Computed values

HSE gives Cs2ThO3 (cesium thorate) (C2/m) a theoretical direct band gap of 4.44 eV and a theoretical E_gap with SO coupling of 4.27 eV.
HSE gives CsAgICl (Cmc2_1) a theoretical direct band gap of 3.61 eV and a theoretical E_gap with SO coupling of 3.48 eV.
HSE gives LaCuTe2 (P21/c) a theoretical direct band gap of 1.26 eV.
HSE gives K2AuH3 (C2/c) a theoretical direct band gap of 1.83 eV.
r²SCAN gives LiCoVO4 (lithium cobalt vanadate) (Imma) a theoretical direct band gap of 0.99 eV.
HSE predicts that KSbS3 (Pc) has a theoretical direct band gap of 1.94 eV.
HSE gives KSrP (P-62m) a theoretical direct band gap of 1.50 eV.
HSE gives Na2ThP2 (P-3m1) a theoretical direct band gap of 2.25 eV.
HSEsol predicts that CsPbAsO4 (Pnma) has a theoretical direct band gap of 4.99 eV, a theoretical E_gap with SO coupling of 4.61 eV, a mass density of 6.47 g/cc and an energy above the lowest-energy combination of other phases of 45 meV atom⁻¹.
HSE predicts that 2H-AgCoO2 (P63/mmc) has a theoretical direct band gap of 3.49 eV.
HSE gives La(CO3)(OH) (P212121) a theoretical direct band gap of 7.29 eV.
HSE predicts that ZrMo2O8 (zirconium molybdate) (C2/m) has a theoretical direct band gap of 4.44 eV.
HSE gives Ba2BiSbO6 (R-3) a theoretical direct band gap of 3.98 eV.
HSE predicts that BiAlBr6 (P-1) has a theoretical direct band gap of 3.64 eV.
HSE06+D3 predicts that TiBrCl (P-3m1) has a theoretical direct band gap of 1.71 eV, a mass density of 4.13 g/cc and an energy above the lowest-energy combination of other phases of 100 meV atom⁻¹.
HSE gives BaUO2Br6 (P1) a theoretical direct band gap of 2.84 eV.
GGA-PBE predicts that Li2MnS2 (Ibam) has a theoretical direct band gap of 1.71 eV.
r2SCAN+rVV10 predicts that CsMn4P3 (P4/mmm) has a theoretical direct band gap of 0.47 eV.
HSE gives BeIn2At4 (Fddd) a theoretical direct band gap of 2.47 eV.
r2SCANh predicts that NaLa2SbO6 (R-3) has a theoretical direct band gap of 6.15 eV, a theoretical E_gap with SO coupling of 5.73 eV, a mass density of 6.30 g/cc and an energy above the lowest-energy combination of other phases of 31 meV atom⁻¹.
r²SCAN predicts that Pb2ThO4 (P4/nmm) has a theoretical direct band gap of 2.54 eV.
HSE gives Cs2ZrCl6 (cesium zirconium chloride) (Fm-3m) a theoretical direct band gap of 4.97 eV. In the lab, Cs2ZrCl6 (Fm-3m) shows an optical gap of 4.77 eV (nanostructure, UV-visible absorption onset).
HSE gives K2ZnI4 (P21/m) a theoretical direct band gap of 4.19 eV.
HSE predicts that YOBr (yttrium oxybromide) (P4/nmm) has a theoretical direct band gap of 5.69 eV.